Computed values

## titanium tantalum silicide TiTaSi4 (F222), (110) surface, film 4.1 angstroms in thickness
r2SCAN meta-GGA results
nearest-neighbor distance averaged over all atoms: 2.497 Å
extent of the slab's atomic coordinates along the surface normal: 2.315 Å
minimum atomic pair distance r_min: 2.452 Å

## TlSbSe2 (R-3m)
HSE06 hybrid DFT results
calculated direct band gap: 0.19 eV
lab value: TlSbSe2 (monoclinic, P21): band gap 0.82 eV (single crystal)

## Tb3Rh4In intermetallic (P4/mmm)
a learned potential, quasi-harmonic to first order, on a structure that the potential relaxed and DFT didn't results
average linear thermal expansion coefficient at 300 K (machine-learning potential): 10.6 ppm/K
MLIP-predicted mean CLTE, 300 K to 1000 K: 10.9 ppm/K
average Grüneisen parameter at 300 K from a machine-learning potential: 1.85
(∂P/∂T)_V at 300 K from a machine-learned interatomic potential: 3.98 MPa/K
MLIP-predicted coefficient of thermal expansion αa at 300 K: 11.8 ppm/K
coefficient of thermal expansion in the b direction at 300 K calculated with a machine learning interatomic potential: 11.8 ppm/K

## cristobalite-type BPO4, +1.5% biaxial strain parallel to (001), zero out-of-plane strain
HSE06@PBE results
calculated energy gap: 9.45 eV

## Ta2Be intermetallic (I4/mcm)
r2SCAN meta-GGA results
atomic volume: 14.8 Å^3/atom

## Cr3Si-type OsMo3
GGA-PBEsol results
electronic DOS in a window of about ±0.2 eV centered on the Fermi energy: 1.012 states/eV per atom

## barium bismuth indium oxide Ba2BiInO6 (Fm-3m)
r2SCAN meta-GGA results
ΔHf: -2.14 eV atom⁻¹

## hafnium platinum boride Hf8Pt3B6 (Cmmm)
r2SCAN meta-GGA results
mass density: 14.29 g/cc
formation energy ΔEcp relative to the most competing phases: 88 meV atom⁻¹
cohesive energy per atom: 7.10 eV atom⁻¹
density of states at the Fermi energy: 0.39 per eV per atom

## Mo2CSi (P-6m2)
GGA-PBE results
calculated energy gap: 0.00 eV

## yttrium nickel beryllium carbide YNiBeC (P4/nmm), (103) surface
learned potential, on a structure that it relaxed and DFT didn't results
E_ads(N) (MLIP relaxation and energy): -2.22 eV
E_ads(O) (MLIP relaxation and energy): -3.38 eV
ΔE_ads(N*) − ΔE_ads(O*) (MLFF energies, MLFF-optimised structures): 1.16 eV

## C3H3S2I (P-1)
r2SCAN+D4 results
mass density: 2.41 g/cc

## hexagonal close-packed Tc
GGA-PBEsol results
stiffness matrix element C13: 205.2 GPa
stiffness matrix element C33: 590.2 GPa
stiffness matrix element C44: 147.4 GPa
Voigt-Reuss-Hill Poisson ratio ν_VRH: 0.298
longitudinal sound velocity vl (polycrystalline): 6.784 km s⁻¹
transverse elastic wave velocity in the polycrystal: 3.637 km s⁻¹
lab value: Poisson's ratio 0.31 (hcp), longitudinal speed of sound 6220 m/s (hcp, polycrystal, 298 K), transverse speed of sound 3270 m/s (hcp, polycrystal, 298 K)

## calcium molybdenum nitride Ca2MoN3 (P-1)
r2SCAN+rVV10 results
net spin moment: 0.00 μB/atom

## potassium fluoride KF (Fm-3m)
WC results
atomic volume: 18.9 Å^3/atom
lab value: volume 19.11 Å³/atom (diffraction)

## NaKTeS2 (Cmc21)
GW (G0W0 from r2SCAN) results
calculated energy gap: 2.14 eV

## Li3OsO4 (Cmmm)
r2SCAN meta-GGA results
net spin moment: 0.00 μB/atom

## Li4H3Cl (Pm-3m)
HSE06@PBE results
calculated energy gap: 5.09 eV

## chalcopyrite GaCuSe2
r2SCAN, averaged at 300 K results
⟨mh*⟩: 0.63 m_0
lab value: hole mass 1.2 m_e

## yttrium copper selenide YCuSe2 (R3m), element: Cu
PBEsol, harmonic results
lowest non-acoustic phonon frequency at Γ using the PBEsol functional (negative values denote imaginary modes): 63 1/cm
ω_max(Γ) (PBEsol, no NAC): 238 1/cm
PBEsol frequency of the softest cell-doubling mode (negative values denote imaginary modes): 25 1/cm
most negative imaginary-mode wavenumber calculated with the PBEsol functional (0 if none): 0 1/cm
PBEsol highest phonon frequency ω_max: 268 1/cm
centroid of the PBEsol phonon density of states: 136 1/cm

## Na3In2Bi3 (Cmcm)
r2SCAN+rVV10 results
mass density: 6.16 g/cc
cohesive energy per atom: 2.35 eV atom⁻¹
density of states at the Fermi energy: 0.08 per eV per atom

## Pd3Se4Cl2 (C2/m)
optB86b-vdW results
ΔHf: -0.40 eV atom⁻¹

## IrZn (P63/mmc)
r2SCAN meta-GGA results
mass density: 15.44 g/cc
cohesive energy per atom: 4.50 eV atom⁻¹
density of states at the Fermi energy: 0.39 per eV per atom

## Li2Mo3Ir15 intermetallic (Cmmm)
GGA-PBEsol results
ΔHf: -0.25 eV atom⁻¹

## Ca2ThMoO6 (P21)
r2SCAN+U results
atomic volume: 13.6 Å^3/atom

## hafnium tin selenide HfSnSe4 (I-4)
DFT-LDA results
atomic volume: 28.4 Å^3/atom

## Ga (Cmce)
GGA-PBEsol results
a: 4.524 Å
b: 7.576 Å
c: 4.446 Å
mass density: 6.078 g/cc
nearest-neighbor distance averaged over all atoms: 2.477 Å
lab value: a = 4.511, b = 7.645, c = 4.517 Å (diffraction, on the paper's own axes), density 5.907 g/cm³ (orthorhombic, A11)

## SrMg2In intermetallic (Cmcm)
r2SCAN meta-GGA results
solar absorptance αs (flat surface): 37 %
plasmonic quality factor −ε1/ε2 at 300 nm: 1.11
power reflection coefficient at 300 nm: 63 %
daylight transmittance at a film thickness of 10 nm: 18 %

## ruthenium oxide RuO2 (P42/mnm)
PET-OMAD-S (machine-learned potential) results
stiffness matrix element C44: 103.2 GPa
Voigt-Reuss-Hill Poisson ratio ν_VRH: 0.344

## PtCu2Be3 intermetallic (R3m)
anisotropic Eliashberg theory in PBEsol results
superconducting critical temperature Tc (anisotropic Migdal–Eliashberg): 0.9 K

## LaNi2BiAs (P4/nmm)
PBEsol+DMFT at 600 K with a fixed double counting, paramagnetic results
band gap of the paramagnetic state from DMFT: 0.0 eV
DMFT mass renormalization: 1.2
DMFT electronic specific heat coefficient per formula unit: 4.8 mJ/(mol K²)
largest single-axis instantaneous local moment from dynamical mean-field theory: 0.99 Bohr magnetons
DMFT long-time local moment along one axis in the paramagnetic state, maximum over sites: 0.1 Bohr magnetons

## LiNO3 (R-3c)
GGA-PBEsol results
mass density: 2.424 g/cc
nearest-neighbor distance averaged over all atoms: 1.435 Å
a: 4.688 Å
c: 14.89 Å
average distance from Li to its 6 nearest neighbors: 2.132 Å
lab value: density 2.38 g/cm³ (298 K), a = 4.68, c = 15.23 Å (G0_1 type)

## P4O6 (Cmcm)
r2SCAN+D4 results
calculated direct band gap: 4.30 eV